Simulation summary

compound; space group; system; theory; remark; volume [Å3/atom]; experiment
Y0.5Gd1.5O3; Ia-3; substitutionally disordered alloy; r²SCAN; -; 15.5; -
O3PbRu; Pnma; at 2 GPa; r²SCAN; doubtful; 12.2; -
α-Sm; -; -; r2SCANh; -; 35.2; volume 33.12 Å³/atom (diffraction)
Nb2Te5; P2_1/m; -; r²SCAN; -; 29.1; -
ordered Mg0.25Cd0.25Zn0.5Te0.25Se0.75; Pm; -; PBEsol; -; 26.1; -
ILa4Rh2; R-3m; -; r2SCAN+rVV10; -; 32.2; -
AsInS4; I-4; -; r²SCAN; -; 26.4; -
Co5IrNi4; P3m1; -; r²SCAN; -; 11.2; -